DFT results

We ran PBEsol, quasi-harmonic to first order, at constant pressure, with the electrons' part, if any on Mg3Rh4As [Im-3m] and found that its PBEsol specific heat at constant pressure at 300 K is 188.0 J/(mol K).
We ran PET-OMAD-S (machine-learned potential) on GeSi2 [P3m1] and found that its wavenumber of the lowest-lying optical phonon at the Brillouin zone centre (negative if imaginary) is 69.26 1/cm, its average linear CTE at 300 K is 3.002 ×10⁻⁶ K⁻¹, its linear thermal expansion coefficient perpendicular to the c axis at 300 K is 2.780 ×10⁻⁶ K⁻¹, its linear thermal expansivity along c at 300 K is 3.446 ×10⁻⁶ K⁻¹, its Gruneisen gamma at 300 K is 0.430 and its C_p(300 K) is 63.45 J/(mol K).
When EuYTiO5 [P21/m] (temperature: 300) is calculated with PET-OMat, anharmonic (SCPH), at 300 K, on a structure that the potential relaxed and DFT didn't, the mean atomic volume at 300 K by SCPH with a machine-learned force field (MLFF) is 14.18 Å3/atom and the vibrational entropy at 300 K by SCPH in a learned potential is 168.8 J/(mol K).
When alpha-BeSO4 is calculated with PBEsol, the wavenumber of the lowest-lying optical phonon at the Brillouin zone centre (negative if imaginary) is 170.2 1/cm, the average linear CTE at 300 K is 14.48 ×10⁻⁶ K⁻¹, the linear thermal expansion coefficient perpendicular to the c axis at 300 K is 24.11 ×10⁻⁶ K⁻¹, the linear thermal expansivity along c at 300 K is -4.777 ×10⁻⁶ K⁻¹, the Gruneisen gamma at 300 K is 0.634 and the C_p(300 K) is 86.52 J/(mol K). Measurements on it find a heat capacity of 85.8 J/(mol K) (α, tetragonal).
When rock-salt ZrC [Fm-3m] is calculated with PBEsol, harmonic, the upper bound over lower bound of the lowest phononic bandgap from DFT-PBEsol (taken as 1 without a gap) is 1.34, the ZPE (PBEsol) is 70.3 meV atom⁻¹, the vibrational entropy at 298 K (PBEsol) is 33.0 J/(mol K) and the vibrational heat capacity at 298 K from PBEsol harmonic phonon calculations is 37.4 J/(mol K). When it is measured, the standard entropy is 7.96 cal/(mol K) (single crystal, 298.15 K) and the heat capacity is 36.509 J/(mol K) (298 K).
When Cs2Pt3Se4 [Fmmm] (element: Cs) is calculated with PBEsol, harmonic, at constant volume, the vibrational heat capacity at 298 K from PBEsol harmonic phonon calculations is 216.0 J/(mol K).
When Nb5Co3B10 [C2/m] is calculated with r²SCAN, quasi-harmonic to first order, at constant pressure, with the electrons' part, if any, the constant-pressure heat capacity C_p at 300 K computed with the r2SCAN functional is 319 J/(mol K).
We ran PET-OMat, harmonic, on a structure that the potential relaxed and DFT didn't on DyTaN2 [P63/mmc] and found that its MLIP ratio of the top to the bottom of the first phonon gap (1 if gapless) is 2.11, its zero-point energy from a machine-learned potential is 63.3 meV atom⁻¹ and its MLIP vibrational entropy S_vib at 298 K is 83.6 J/(mol K).
When NaCuTe [P-6m2] is calculated with a learned potential, quasi-harmonic to first order, at constant pressure, on a structure that the potential relaxed and DFT didn't, the C_p at 300 K (MLIP) is 74.4 J/(mol K).
We ran PBEsol on LiNO3 [R-3c] and found that its average linear CTE at 300 K is 38.99 ×10⁻⁶ K⁻¹, its linear thermal expansion coefficient perpendicular to the c axis at 300 K is 24.23 ×10⁻⁶ K⁻¹, its linear thermal expansivity along c at 300 K is 68.51 ×10⁻⁶ K⁻¹, its Gruneisen gamma at 300 K is 1.797, its C_p(300 K) is 84.45 J/(mol K) and its S(298.15 K) is 83.85 J/(mol K). Measurements on LiNO3 (R-3c) find a heat capacity of 83.3 J/(mol K) (298 K) and a standard entropy of 90 J/(mol K) (298 K).
We ran PBEsol on Ti3Pt [Pm-3n] and found that its wavenumber of the lowest-lying optical phonon at the Brillouin zone centre (negative if imaginary) is 117.8 1/cm, its average linear CTE at 300 K is 9.144 ×10⁻⁶ K⁻¹, its Gruneisen gamma at 300 K is 1.823, its C_p(300 K) is 97.84 J/(mol K) and its S(298.15 K) is 127.20 J/(mol K).
When KCl (under 8 GPa) is calculated with PET-OMAD-S (machine-learned potential), the average linear CTE at 300 K is 10.27 ×10⁻⁶ K⁻¹, the Gruneisen gamma at 300 K is 1.038, the C_p(300 K) is 47.46 J/(mol K) and the S(298.15 K) is 68.26 J/(mol K). In the lab, KCl (Fm-3m) at ambient pressure shows a linear thermal expansion coefficient of 37.1 10⁻⁶/K (300 K), a Grüneisen parameter of 1.44 (300 K) and a standard entropy of 82.68 J/(mol K) (298 K). In the lab, KCl (NaCl structure, Fm-3m) shows a heat capacity of 50.6 J/(mol K) (298 K, zero-pressure intercept of linear fit).
We ran r²SCAN, harmonic, at constant volume on NaBa3SbO6 [R-3c] and found that its lattice specific heat at 298 K in the harmonic approximation (r2SCAN) is 232 J/(mol K).
When TmZn2 [Imma] is calculated with PBEsol, quasi-harmonic to first order, at constant pressure, with the electrons' part, if any, the PBEsol specific heat at constant pressure at 300 K is 75.3 J/(mol K).
When B1 LiBr is calculated with PET-OMAD-S (machine-learned potential), the average linear CTE at 300 K is 38.44 ×10⁻⁶ K⁻¹, the Gruneisen gamma at 300 K is 1.736, the C_p(300 K) is 49.98 J/(mol K) and the S(298.15 K) is 72.66 J/(mol K). Experiment gives LiBr (Fm-3m) a linear thermal expansion coefficient of 49.8 10⁻⁶/K (300 K), a Grüneisen parameter of 1.82 (rock salt, 295 K), a heat capacity of 48.91 J/(mol K) (298 K) and a standard entropy of 74.1 J/(mol K) (cubic, 298 K).
When Cu2ScInO4 [R-3m] (temperature: 300) is calculated with self-consistent phonons (a learned potential corrected by r²SCAN, on DFT's structure as the potential relaxed it when warm), the F_vib(300 K, SCPH, r2SCAN-corrected MLIP) is 25.7 meV atom⁻¹, the SCPH vibrational entropy S_vib at 300 K (r2SCAN-corrected potential) is 182.4 J/(mol K) and the lowest temperature of dynamical stability from SCPH with an r2SCAN-corrected MLIP is 0.0 K.